Calculated properties

crystal; space group; case; theory; remark; result; measured
monoclinic Bi₂Sb₂SeTe₅; #12; 2D sheet, 1 layer; HSE06@PBE; -; surface ionization energy 5.37 eV; -
monoclinic BaB₂OF₆; #5; -; GGA-PBE; -; volume 15.6 Å³ per atom; -
gamma-molybdenum monocarbide; -; -; GGA-PBEsol; -; "density of states within about 0.2 eV of the Fermi level 0.212 states/eV per atom; mean Fermi velocity 5.658 10⁵ m/s; shear modulus (Hill average) 257.0 GPa; Young's modulus (Hill average) 627.0 GPa; elastic constant C11 654.4 GPa; elastic constant C12 227.7 GPa"; -
monoclinic UGeV₂O₁₀; #15; -; r²SCAN; -; "density 5.73 g/cm³; energy above competing phases 5 meV/atom; cohesive energy 5.93 eV/atom"; -
Rb4Cu4Br7Cl4; P4/mmm; no spin; r²SCAN+rVV10; -; "density 4.25 g/cm³; cohesive energy 3.08 eV/atom; states at Fermi level 0.318 per eV per atom"; -
MgZnSSe; P3m1; at 6 GPa; LDA (VWN); -; hole mass (harmonic mean over directions) 0.508 m_e; -
triclinic Cs₃Fe₄(PO₄)₄; #1; -; r²SCAN; -; "density 3.58 g/cm³; energy above competing phases 39 meV/atom; states at Fermi level 0.46 per eV per atom"; -
L10 PtCd; -; -; MS2; -; "density of states within about 0.2 eV of the Fermi level 0.273 states/eV per atom; mean Fermi velocity 10.51 10⁵ m/s"; -
tetragonal Li₂NCl₂; #139; -; r²SCAN; -; volume 17.2 Å³ per atom; -
cubic TmPt₂Al; #225; element: Al; r²SCAN, with a core hole; -; "mean Al 2p3/2 binding energy with a core hole 73.21 eV; range of the Al 2p3/2 binding energies over the sites 0.00 eV"; -
rhombohedral Ra₃BaPt₂; #160; wavelength: 633, thickness: 10; r²SCAN; -; "yellowness b* 11; chroma C* 11; share of sunlight that a flat surface absorbs 56 %; transmittance of daylight through a film 10 nm thick 56 %; width of the hyperbolic range of photon energy 0.00 eV; contrast of the reflectance between polarisations at 633 nm 1 points"; -
Sr3LaCo3O9; P-6m2; -; r²SCAN+U; -; volume 13.3 Å³ per atom; -
orthorhombic Sr₈Cu₃In₄N₅; #71; -; r²SCAN+rVV10; -; volume 22.1 Å³ per atom; volume = 22.43 Å³/atom (diffraction)
HfIr2Cu; Fm-3m; -; r²SCAN; -; "density 17.16 g/cm³; energy above competing phases 166 meV/atom; cohesive energy 6.65 eV/atom; states at Fermi level 0.68 per eV per atom"; -
hexagonal Sc₂Co; #180; -; GGA-PBEsol; -; magnetic moment 0.00 μB per atom; -
Ra2CaBr6; P-62m; -; r²SCAN, of the electrons alone; -; "birefringence 0.032; refractive index 1.891"; -
cubic Ir₃RhAl₄; #229; -; GGA-PBEsol; -; bulk modulus 238 GPa; -
tetragonal chromium sulfide chloride; #109; -; r²SCAN+rVV10; -; "largest atomic moment 2.80 μB; magnetisation 0.59 T; size of the spin polarisation at Fermi level 100 %; lead of parallel spins over the best other order 26 meV per magnetic atom"; -
tetragonal Ca₄Cd₃; #139; -; r²SCAN; -; "density 3.94 g/cm³; energy above competing phases 0 meV/atom; cohesive energy 1.98 eV/atom; states at Fermi level 0.66 per eV per atom"; -
rock-salt TaC; Fm-3m; -; linear response in r²SCAN; -; electron-phonon coupling λ in r2SCAN 0.96; electron–phonon coupling constant = 0.62
monoclinic dicalcium magnesium disilicate; #14; -; r²SCAN; -; volume 12.3 Å³ per atom; Ca2MgSi2O7 (P-421m): volume = 12.81 Å³/atom (300 K, diffraction)
cubic NaMnH₃; #221; -; HSE; not the ground state; calculated band gap 2.54 eV; -
AlB2-type yttrium diboride; -; -; GGA-PBE; -; "density of states within about 0.2 eV of the Fermi level 0.321 states/eV per atom; mean Fermi velocity 6.049 10⁵ m/s"; -
cooperite (platinum(II) sulfide); -; -3% biaxial strain in the (001) plane; r²SCAN; -; "lattice constant a 3.391 Å; lattice constant c 6.263 Å; density 10.47 g/cm³; mean distance to the nearest neighbour 2.308 Å; shortest distance from S to its first shell of neighbours 2.308 Å; longest distance from S to its first shell of neighbours 2.308 Å"; "unstrained PtS (P42/mmc): density = 10.1 g/cm³; unstrained PtS (cooperite, P42/mmc): a = 3.47, c = 6.11 Å (298 K, X-ray diffraction)"